First-principles data

With PBEsol+DMFT, we obtain for Al3AgCo2 (#123) an electronic specific-heat coefficient γ of 10.560 mJ/(mol K²).
With r2SCAN, we obtain for Rh5Mg2B4 (#69) an energy above hull (E_hull) of 62 meV per atom, a cohesive energy of 5.49 eV per atom, a DOS(EF) of 0.38 per eV per atom, a bare Sommerfeld coefficient of 9.9 mJ/(mol K²) and a mass density of 7.14 g/cm3.
Calculations on AlZnAg2Mg (#156) with r2SCAN yield an energy above hull (E_hull) of 71 meV per atom, a cohesive energy of 2.56 eV per atom, a DOS(EF) of 0.25 per eV per atom, a bare Sommerfeld coefficient of 2.95 mJ/(mol K²) and a mass density of 6.06 g/cm3.
With r2SCAN, we obtain for ZnNa6Ge2 (#12) an energy above hull (E_hull) of 0.0 meV per atom, a cohesive energy of 1.90 eV per atom, a DOS(EF) of 0.013 per eV per atom, a bare Sommerfeld coefficient of 0.27 mJ/(mol K²) and a mass density of 2.60 g/cm3.
Calculations on LiZrP (I4/mmm) with r2SCAN yield an energy above hull (E_hull) of 0.0 meV per atom, a cohesive energy of 4.68 eV per atom, a DOS(EF) of 0.40 per eV per atom, a bare Sommerfeld coefficient of 2.85 mJ/(mol K²) and a mass density of 4.47 g/cm3.
Calculations on tetragonal Fe2B (#140) (double counting: fixed, bands: pbesol, kelvin: 600) with PBEsol+DMFT at 600 K with a fixed double counting, paramagnetic yield a gap in the paramagnetic DMFT spectral function of 0.0 eV, a correlation-induced mass enhancement calculated with DMFT of 2.50, a γ per formula unit (DMFT) of 45.8 mJ/(mol K²), a largest long-lived local moment along one axis in paramagnetic DMFT of 1.10 Bohr magnetons and a largest DMFT instantaneous local moment m_inst along the spin quantisation axis of 2.03 Bohr magnetons. In experiments on Fe2B (I4/mcm), the band gap is 0 eV (a metal, no gap) and the Sommerfeld coefficient is 10.641 mJ/(mol K²).
With r2SCAN, harmonic, at constant volume, we obtain for Fe2MnB4 (#71) a Cv (r2SCAN, harmonic, T = 298 K) of 119.0 J/(mol K).
Calculations on YCe2LaN4 (#10) with r2SCAN yield an energy above hull (E_hull) of 26 meV per atom, a cohesive energy of 6.09 eV per atom, a DOS(EF) of 0.47 per eV per atom, a bare Sommerfeld coefficient of 8.88 mJ/(mol K²) and a mass density of 7.13 g/cm3.
With harmonic phonons in HSE06 (as a correction to r2SCAN's, with PBEsol+U's Born charges), we obtain for orthorhombic CrVO4 (Cmcm) a lattice vibrational entropy at 298 K from HSE06 harmonic phonons of 90.6 J/(mol K), a heat capacity at 298 K in the harmonic approximation (HSE06) of 103.8 J/(mol K), an upper-to-lower edge frequency ratio of the lowest phonon band gap (HSE06, 1 if no gap) of 1.17, a HSE06 highest zone-center phonon frequency without the non-analytical correction of 988 cm-1, a frequency of the most unstable phonon mode in HSE06 (negative, or 0 if all modes are stable) of 0 cm-1 and a lowest HSE06 optical phonon frequency at Γ (negative if imaginary) of 170 cm-1. As measured, CrVO4 (Cmcm) has a highest zone-centre phonon of 930 cm⁻¹ (powder, Raman spectroscopy).
With r2SCAN, we obtain for GaRuMnV (#216) an energy above hull (E_hull) of 90 meV per atom, a cohesive energy of 4.60 eV per atom, a DOS(EF) of 0.42 per eV per atom, a bare Sommerfeld coefficient of 4.00 mJ/(mol K²) and a mass density of 8.64 g/cm3.
With PBEsol+DMFT, we obtain for Al2Ir3Nb (#123) an electronic specific-heat coefficient γ of 4.314 mJ/(mol K²).
With r2SCAN, we obtain for Ag5PtCa6 (#65) an energy above hull (E_hull) of 32 meV per atom, a cohesive energy of 3.11 eV per atom, a DOS(EF) of 0.71 per eV per atom, a bare Sommerfeld coefficient of 20.2 mJ/(mol K²), a mass density of 5.58 g/cm3 and a formation energy with SOC of -0.390 eV per atom.
Calculations on Cr2AsO6 (P42/mnm) with r2SCAN+U yield an energy above hull (E_hull) of 8 meV per atom, a DOS(EF) of 0.22 per eV per atom, a bare Sommerfeld coefficient of 4.68 mJ/(mol K²) and a mass density of 5.36 g/cm3.
Calculations on the (001) surface of TaNbGe (Pnma) (4.2 Å film) with PBEsol+DMFT yield an electronic specific-heat coefficient γ of 4.293 mJ/(mol K²).
With PBEsol, we obtain for InBiO4 (Cmmm) a directionally averaged linear coefficient of thermal expansion (CTE) at 300 K of 3.833 ppm/°C, a mode-averaged Grüneisen parameter at T = 300 K of 0.641, a constant-pressure heat capacity at 300 K of 120.42 J/(mol K) and a third-law entropy at 298.15 K of 139.26 J/(mol K).
With r2SCAN, we obtain for Cu3RhSr (#63) an energy above hull (E_hull) of 138 meV per atom, a cohesive energy of 3.80 eV per atom, a DOS(EF) of 0.45 per eV per atom, a bare Sommerfeld coefficient of 5.25 mJ/(mol K²) and a mass density of 7.43 g/cm3.